triclinic Sc4Cr5MoO24 in P1; r2SCAN+rVV10; bulk modulus K: 32 GPa
hexagonal ZnS; optB86b-vdW; bulk modulus K: 74 GPa [experiment: bulk modulus 76 GPa (single crystal)]
orthorhombic Pt3Cu3Al2 in Pmmm; EAM (force field) (remark: doubtful: it relaxed to a cell whose proportions differ from the given one's by over 8%); bulk modulus K: 163 GPa
orthorhombic AuF2 in Immm; r2SCAN+rVV10; bulk modulus K: 42 GPa
Y8P4S3 in C2/m; DFT-r2SCAN; bulk modulus K: 86 GPa
triclinic Ag2CdSiTe2Se2 in P1; DFT-r2SCAN; bulk modulus K: 45 GPa
orthorhombic Pr2SnS5 in Pbam; DFT-r2SCAN; bulk modulus K: 74 GPa
maleevite (BaSi2B2O8); DFT-r2SCAN; bulk modulus K: 76 GPa
tetragonal CdHg2Zn2Te5 in I-4m2; Stillinger-Weber (force field); bulk modulus K: 46 GPa
Zr4AgAuN2 in Amm2; DFT-r2SCAN; bulk modulus K: 165 GPa
orthorhombic Nb3Fe4B7 in Cmcm; DFT-r2SCAN; bulk modulus K: 273 GPa
monoclinic Pt2SnSe6 in C2/m; r2SCAN+rVV10; bulk modulus K: 42 GPa
cubic TiAg3S4 in P-43m; DFT-PBEsol; bulk modulus K: 31 GPa
α-Zn2P2O7 in C2/c; DFT-r2SCAN; bulk modulus K: 110 GPa
triclinic Bi3TaO7 in P-1; r2SCAN+rVV10; bulk modulus K: 55 GPa
tetragonal Mg9In2Sn in P4/mmm; DFT-r2SCAN; bulk modulus K: 46 GPa